Simulation summary

* Ba-Sr-Mg-Pd compound BaSrMgPd (R3m), (112̄0) facet, 6.9 Å film: TASK density of states within about 0.2 eV of the Fermi level 0.631 states/eV per atom
* L12 CrPt3 (Pm-3m), +0.75% biaxial strain in the (001) plane: r²SCAN+SOC density of states within about 0.2 eV of the Fermi level 1.214 states/eV per atom, largest spin moment on one atom 3.227 μB, largest orbital moment on one atom, in size 0.151 μB; vs experimental value: unstrained CrPt3 (Pm-3m): ordered moment = 2.88 μB (for Cr, polarized neutron diffraction)
* Sr-La-Ag compound Sr₂LaAg₆ (P6/mmm), (101̄0) facet, 14.2 Å film: PBEsol density of states within about 0.2 eV of the Fermi level 0.532 states/eV per atom
* Mg-Ag-In compound MgAg₈In₂ (C2/m), (110) facet, 8.1 Å film: MS-PBEl density of states within about 0.2 eV of the Fermi level 0.306 states/eV per atom
* barium magnesium lead oxide (Ba₆MgPbO₂) (Fm3̄m), +1% biaxial strain in the (001) plane: LDA density of states within about 0.2 eV of the Fermi level 0.954 states/eV per atom, energy relative to the unstrained cell 1.205 meV/atom, mean in-plane stress, positive in tension 0.601 GPa
* Mg-Ti-Pt compound MgTi₂Pt₂ (P4/mbm), (100) facet, 7.5 Å film: optB88-vdW density of states within about 0.2 eV of the Fermi level 1.180 states/eV per atom
* Ca2Pd2Cu (Immm): r²SCAN+rVV10 density of states within about 0.2 eV of the Fermi level 0.317 states/eV per atom
* BaLaN4 (C2): r2SCAN density of states within about 0.2 eV of the Fermi level 0.537 states/eV per atom, Drude plasma energy (mean over directions) 4.612 eV, resistivity times mean free path, ρλ (mean over directions) 11.97 10⁻¹⁶ Ω m²
* Ni2AuCuSn4 (P-3m1): PBEsol density of states within about 0.2 eV of the Fermi level 0.417 states/eV per atom, shear modulus (Hill average) 42.67 GPa, Young's modulus (Hill average) 113.6 GPa, elastic constant C11 153.7 GPa, elastic constant C12 95.34 GPa, elastic constant C13 83.47 GPa
* C54 titanium digermanide, +3% uniaxial strain along [100]: r²SCAN+rVV10 density of states within about 0.2 eV of the Fermi level 0.328 states/eV per atom, energy relative to the unstrained cell 9.188 meV/atom, uniaxial stress, positive in tension 6.179 GPa
* ordered Y₂Se₀.₅Te₂.₅ (C2/m), +1.2% biaxial strain in the (010) plane: SG4 density of states within about 0.2 eV of the Fermi level 0.158 states/eV per atom
* Ru-Al-Ni compound Ru₂AlNi (Pmm2): HSE12s+SOC density of states within about 0.2 eV of the Fermi level 0.407 states/eV per atom, mean Fermi velocity 4.886 10⁵ m/s
* rock-salt gallium phosphide (Fm3̄m): SCAN density of states within about 0.2 eV of the Fermi level 0.516 states/eV per atom, mean Fermi velocity 8.224 10⁵ m/s
* Ca5Pt4 (C2/m), +1.5% biaxial strain in the (001) plane: LDA (remark: doubtful: the k-mesh, or the interpolation on it, may be too coarse) density of states within about 0.2 eV of the Fermi level 0.282 states/eV per atom
* Au-Pt-Zn compound AuPt₂Zn (P4/mmm): r2SCAN density of states within about 0.2 eV of the Fermi level 0.686 states/eV per atom, mean Fermi velocity 4.571 10⁵ m/s
* Nb3Te2 (I4/mmm), +2% biaxial strain in the (001) plane, other dimensions held: rVV10 density of states within about 0.2 eV of the Fermi level 0.589 states/eV per atom, mean in-plane stress, positive in tension 4.628 GPa